DFT results

When Pb3Hg3S2Se4 [Cm] is calculated with SevenNet-l3i5 (machine-learned potential), the softest optical mode frequency at q = 0 (negative if unstable) is 15.96 cm^-1. When Sb on the N site (Sb_N) in wurtzite-derived Mg2SbN3 [Cmc2_1] (8b position, fractional coordinates 0.16, 0.17, 0.39) is calculated with DD-RSH-CAM (remark: further charges may be stable), the transition level (4+/3+) above Ev is 0.74 eV, the transition level (4+/3+) below Ec is 2.59 eV, the triple donor level (3+/2+) above Ev is 0.84 eV, the triple donor level (3+/2+) below Ec is 2.49 eV, the double donor level (2+/+) above Ev is 1.66 eV and the double donor level (2+/+) below Ec is 1.67 eV. When Rh2CrAl intermetallic [Fm-3m] is calculated with DFT (r2SCAN), the interband imaginary permittivity ε″ at 0.5 eV is 22, the interband imaginary permittivity ε″ at 0.75 eV is 29, the interband imaginary permittivity ε″ at 1 eV is 41, the interband imaginary permittivity ε″ at 1.25 eV is 32, the interband imaginary permittivity ε″ at 1.5 eV is 37 and the interband imaginary permittivity ε″ at 2 eV is 28. We ran DFT (r2SCAN) on InMo4Se8 (indium molybdenum selenide) [F-43m] and found that its dE_g/dP is -12.0 meV/GPa, its computed bandgap volume deformation potential αV is 0.94 eV, its computed derivative of the smallest direct gap with respect to ln V is 0.84 eV, its volume dependence of the magnetic moment, ∂ln m/∂ln V is 0.62 and its bulk modulus of elasticity is 78.5 GPa. When LaNi4B (lanthanum nickel boride) [P6/mmm] is calculated with DFT (r2SCAN), the small-sphere absorption in water over the 400–700 nm range is 15 μm²/μm³ and the small-sphere absorption in water over the 700–1350 nm range is 4.7 μm²/μm³. We ran DFT (r2SCAN) on 211 MAX phase Nb2AlC and found that its a-axis resistivity at room temperature is 12 μΩ·cm and its ρc(300 K) is 60 μΩ·cm. In the lab, it shows a resistivity of 39 μΩ cm (295 K) and a resistivity of 39 μΩ cm (211 MAX phase, 300 K). When electrons in Sc2TiO5 [Cmcm] is calculated with HSE06 + spin-orbit coupling, the Seebeck coefficient S at room temperature and doping concentration 1e+18 cm⁻³ is -778 μV K⁻¹, the Seebeck coefficient S at room temperature and doping concentration 1e+19 cm⁻³ is -580 μV K⁻¹, the Seebeck coefficient S at room temperature and doping concentration 1e+20 cm⁻³ is -382 μV K⁻¹ and the Seebeck coefficient S at room temperature and doping concentration 1e+21 cm⁻³ is -194 μV K⁻¹. When C6H6CoNO3P [P-1] is calculated with r²SCAN+rVV10, the net spin moment is 0.0 μB/atom. We ran DFT (r2SCAN) on Zr4InN2 (zirconium indium nitride) [Cmcm] and found that its spectral reflectance R(λ) at 450 nm is 46 %, its spectral reflectance R(λ) at 550 nm is 47 %, its spectral reflectance R(λ) at 633 nm is 51 % and its spectral reflectance R(λ) at 650 nm is 51 %. We ran DFT (r2SCAN) on half-Heusler ZrRhBi and found that its high-frequency dielectric constant ε∞ is 17.3, its ionic contribution to the dielectric constant is 6.85, its refraction index is 4.16, its double refraction is 0.000, its electronic zero-frequency reflectivity R(0) is 0.375 and its electronic polarizability αe is 13.2 Å³ per formula unit. When Cs2CeGe3O9 [P6_3/m] is calculated with DFT (r2SCAN), the electric field gradient (EFG) Vzz at cesium nuclei is 10.1 ×10²¹ V/m², the quadrupole asymmetry parameter for cesium is 0.00, the Cs quadrupolar coupling magnitude is 0.836 MHz, the Cs NQR frequency ν_NQR (highest line) is 0.179 MHz, the electric field gradient (EFG) Vzz at cerium nuclei is -5.54 ×10²¹ V/m² and the quadrupole asymmetry parameter for cerium is 0.00. We ran r²SCAN+rVV10 on Ca3LaSb3 (calcium lanthanum antimonide) [P2_13] and found that its heat of formation is -1.3 eV/atom. When K3RbAg2Bi2 intermetallic [Pm] is calculated with DFT (r2SCAN), the cell volume per atom is 37 Å³ per atom. When CaLaMgTaO6 [Pc] is calculated with DFT (r2SCAN) (remark: signs depend on the cell's orientation), the electro-optical coefficient r42 is -3.13 pm/V, the electro-optical coefficient r23 is -2.86 pm/V, the electro-optical coefficient r51 is 2.45 pm/V, the electro-optical coefficient r13 is 2.37 pm/V, the electro-optical coefficient r11 is -1.19 pm/V and the electro-optical coefficient r31 is 1.19 pm/V. We ran DFT (r2SCAN) on the 237Np Mössbauer spectrum of Ba3Zn2NpO9 [P-3m1] and found that its Np Mössbauer isomer shift with respect to NpAl2 is -81 mm/s. We ran r²SCAN with HSE06 band edges on Sr on InAlP2(001) (remark: this method failed a lab check: a barrier's change between two contacts on one III–V crystal; this method failed a lab check: a barrier's change between two nitrides or other such compounds on Si or Ge) and found that its Schottky barrier Φp is 1.39 eV. When Y6ZrO12 (yttrium zirconium oxide) [R-3] is calculated with r²SCAN+rVV10, the cell volume per atom is 14 Å³ per atom. When HgIBr [Cmc2_1] is calculated with r²SCAN+rVV10, the elastic stiffness constant C11 is 12.1 GPa, the elastic stiffness constant C12 is 11.6 GPa, the elastic stiffness constant C13 is 7.9 GPa, the elastic stiffness constant C22 is 25.3 GPa, the elastic stiffness constant C23 is 6.3 GPa and the elastic stiffness constant C33 is 19.4 GPa. When Na3CrNp3S8 (sodium chromium neptunium sulfide) [R-3m] is calculated with DFT (r2SCAN), the size of the spin moment per chromium atom with spin-orbit interaction included is 2.96 Bohr magnetons, the size of the spin moment per neptunium atom with spin-orbit interaction included is 3.25 Bohr magnetons and the total spin magnetic moment with spin-orbit coupling is 13.60 μB per formula unit. When TlRe6Se8Cl3 [P-1] is calculated with DFT (r2SCAN), the formation energy relative to the convex hull is 0.0 meV atom⁻¹, the E_coh per atom is 4.65 eV/atom, the crystallographic density Dx is 7.88 g/cm3 and the energy of formation including the spin-orbit interaction is -0.642 eV/atom. We ran r²SCAN+rVV10 on Rb2Tl2CdBr6 (rubidium thallium cadmium bromide) [C2/m] and found that its electric field gradient (EFG) Vzz at rubidium nuclei is 2.47 ×10²¹ V/m², its quadrupole asymmetry parameter for rubidium is 0.91, its Rb quadrupolar coupling magnitude is 7.98 MHz, its Rb NQR frequency ν_NQR (highest line) is 4.51 MHz, its electric field gradient (EFG) Vzz at thallium nuclei is 4.73 ×10²¹ V/m² and its quadrupole asymmetry parameter for thallium is 0.48. We ran DFT (r2SCAN) on Mg2ZnAs2 (magnesium zinc arsenide) [P3m1] and found that its elastic stiffness constant C11 is 123 GPa, its elastic stiffness constant C12 is 46.9 GPa, its elastic stiffness constant C13 is 32.2 GPa, its elastic stiffness constant C33 is 104 GPa, its elastic stiffness constant C44 is 23.0 GPa and its elastic stiffness constant C14 is -9.8 GPa. We ran r²SCAN + spin-orbit coupling on eta-W6Fe6C and found that its orbital moment μL of C for spins parallel to the a axis is 0.002 Bohr magnetons. We ran DFT (r2SCAN) on Sc6PtP2Se3 [C2/m] and found that its interband imaginary permittivity ε″ at 0.5 eV is 51, its interband imaginary permittivity ε″ at 0.75 eV is 30, its interband imaginary permittivity ε″ at 1 eV is 15, its interband imaginary permittivity ε″ at 1.25 eV is 10, its interband imaginary permittivity ε″ at 1.5 eV is 6.0 and its interband imaginary permittivity ε″ at 2 eV is 6.3. We ran DFT (PBEsol) on Fe8Co2Ga intermetallic [C2/m] and found that its average current spin polarisation with electron–phonon scattering alone is 87 %, its max. current spin polarization P_max over all directions (e–ph scattering only) is 90 %, its absolute value of the average spin polarisation of the phonon-limited current is 87 % and its electron-phonon resistivity at room temperature along the direction of highest conductivity is 11.52 μΩ·cm. We ran r²SCAN + spin-orbit coupling on CdGaSbS [R3m] (remark: The undoped crystal's own electrons and holes change the coefficient by 10 μV/K or more up to 10¹⁸ per cm³ at 600 K and up to 10¹⁹ at 900 K, and the second set's often at heavier doping and lower temperature too. Those values hang on the gap, and on giving electrons and holes the same relaxation time. r2SCAN usually makes a gap too narrow. HSE06 gives these bands a gap of 0.68 eV) and found that its thermopower of the undoped material at room temperature assuming DOS-proportional scattering is -419 μV K⁻¹, its thermopower of the undoped material at 600 K assuming DOS-proportional scattering is -255 μV K⁻¹ and its thermopower of the undoped material at 900 K assuming DOS-proportional scattering is -194 μV K⁻¹. When C8H10Cl2O2Ru [P-1] is calculated with r²SCAN+rVV10, the cell volume per atom is 10 Å³ per atom. In experiments on C8H10Cl2O2Ru (P-1), the volume is 10.18 Å³/atom (150 K, diffraction). When Hg2Zn3S3Te2 [R3m] is calculated with DFT (r2SCAN), the computed energy band gap is 0.2 eV. When Cs4CoTiO6 (cesium cobalt titanium oxide) [Amm2] is calculated with r²SCAN+U, the maximum local magnetic moment is 2.93 Bohr magnetons, the magnetization is 0.00 T and the ferromagnetic stabilization energy relative to the lowest competing magnetic order is -3 meV per magnetic atom. When Ti3GeC2 [P63/mmc] is calculated with DFT (r2SCAN), the net spin moment is 0.0 μB/atom. When double perovskite Sr2MgMoO6 [P2_1/c] is calculated with DFT (r2SCAN), the electron band mass is 1.30 m_0. When LaYCu2O2S2 [P4mm] is calculated with hybrid DFT (HSE06), the computed lowest direct bandgap is 2.66 eV and the bandgap calculated with spin–orbit coupling (SOC) is 2.65 eV.